Computed values

[r2SCAN] Ti4GeC3 MAX phase (remark: without LO-TO splitting): highest zone-center phonon frequency = 701 cm⁻¹
[r2SCAN] Na2Ga2O2SSe [Pm, No. 6], (001) biaxial strain, ε = -1% (remark: without LO-TO splitting): highest zone-center phonon frequency = 716 cm⁻¹
[r2SCAN] ordered Cd0.6Mg0.4Te [R3m, No. 160] (remark: without LO-TO splitting): highest zone-center phonon frequency = 271 cm⁻¹
[PBEsol] bct Si [I4/mmm, No. 139] (remark: without LO-TO splitting): highest zone-center phonon frequency = 533 cm⁻¹ [measured: Si (diamond cubic, Fd-3m): highest zone-centre phonon = 520 cm⁻¹ (single crystal, micro-Raman)]
[r2SCAN] BaAg2S2 [I4/mmm, No. 139] (remark: without LO-TO splitting): highest zone-center phonon frequency = 266 cm⁻¹
[r2SCAN+U] Ba3CoMn2O9 [C2/m, No. 12] (remark: without LO-TO splitting): highest zone-center phonon frequency = 705 cm⁻¹
[PBEsol] Ti3Zn2Ga [P4/mmm, No. 123], (001) biaxial strain, ε = +0.75% (remark: without LO-TO splitting): highest zone-center phonon frequency = 262 cm⁻¹
[r2SCAN] orthorhombic inverse perovskite Ca3SiO [Pnma, No. 62] (remark: without LO-TO splitting): highest zone-center phonon frequency = 432 cm⁻¹
[PBEsol] ordered CuIn0.5Al0.5O2 [P2/m, No. 10] (remark: without LO-TO splitting): highest zone-center phonon frequency = 702 cm⁻¹
[r2SCAN+U] Ni3Mo2O8(SeO3) [P-1] (remark: without LO-TO splitting): highest zone-center phonon frequency = 984 cm⁻¹
[r2SCAN+rVV10] orthorhombic EuI2 [Pbca, No. 61] (remark: without LO-TO splitting): highest zone-center phonon frequency = 127 cm⁻¹
[PBEsol] MgMoO4 [Cmcm] (remark: without LO-TO splitting): highest zone-center phonon frequency = 956 cm⁻¹
[r2SCAN] cryolite-type Na3ScCl6 (remark: without LO-TO splitting): highest zone-center phonon frequency = 319 cm⁻¹
[PET-OMAD-S (machine-learned potential)] NbPt2 [Immm, No. 71], shear strain of +4.5% between the [100] and [001] directions (remark: without LO-TO splitting): highest zone-center phonon frequency = 199 cm⁻¹
[PET-OMAD-S (machine-learned potential)] KAgTe [P4/nmm, No. 129] (remark: without LO-TO splitting): highest zone-center phonon frequency = 134 cm⁻¹
[PET-OMat-S+D3(BJ) (machine-learned potential)] ordered In0.5Ga0.5Se [P3m1, No. 156], shear strain of +1.5% between the [11-20] and [0001] directions (remark: without LO-TO splitting): highest zone-center phonon frequency = 261 cm⁻¹
[PBEsol] Mg3Zn3S2Te3Se [Cm], +2% uniaxial strain along [010] (remark: without LO-TO splitting): highest zone-center phonon frequency = 322 cm⁻¹
[PBEsol] Sc4SiSe3 [I4/mmm, No. 139], ε = +2% along [100], all other strain components zero (remark: without LO-TO splitting): highest zone-center phonon frequency = 359 cm⁻¹
[SevenNet-l3i5 (machine-learned potential)] TiNiIrAl [F-43m, No. 216], pressure: 8 GPa (remark: without LO-TO splitting): highest zone-center phonon frequency = 277 cm⁻¹
[r2SCAN] AgGaO2 [Pna21] (remark: without LO-TO splitting): highest zone-center phonon frequency = 761 cm⁻¹ [measured: AgGaO2 (3-layer polytype, R-3m): highest zone-centre phonon = 674 cm⁻¹ (powder, Raman)]
[MACE-MPA-0 (machine-learned potential)] AuMn2Zn [I-4m2, No. 119] (remark: not the ground state; without LO-TO splitting): highest zone-center phonon frequency = 185 cm⁻¹
[PBEsol] ordered Mg0.2Cd0.4Zn0.4S [Imm2, No. 44], (001) biaxial strain, ε = -1% (remark: without LO-TO splitting): highest zone-center phonon frequency = 391 cm⁻¹
[r2SCAN] InF2 [C2/c, No. 15] (remark: without LO-TO splitting): highest zone-center phonon frequency = 540 cm⁻¹
[r2SCAN] ordered Sn0.2Ge0.8 [R3m, No. 160] (remark: without LO-TO splitting): highest zone-center phonon frequency = 282 cm⁻¹